cadmium niobate [Fd-3m] / a Pourbaix diagram (r2SCAN, with tabulated energies of ions and oxides) / maximum fraction of atoms other than O and H dissolved or released as gas at pH 5 to 9 and 0.6 to 1 V: 25 % / V(O-containing solid products)/V(parent) at the parent's least stable point for pH = 5 to 9 and E = 0.6 to 1 V: 0.8 / worst-case driving force for decomposition in water (5 ≤ pH ≤ 9, 0.6 to 1 V): 0.07 eV/atom / log10 of maximum solubility in mol/kg over pH 5 to 9 and 0.6 to 1 V: 0.00